DFT results

formula  symmetry  method  energy of Mn²⁺'s emission [eV]
ordered Na0.25Li0.75MgSbO4  I-42d  a hybrid's calculation of manganese's light (HSE06 ΔSCF on r²SCAN+U's structure, scaled to measurement)  1.42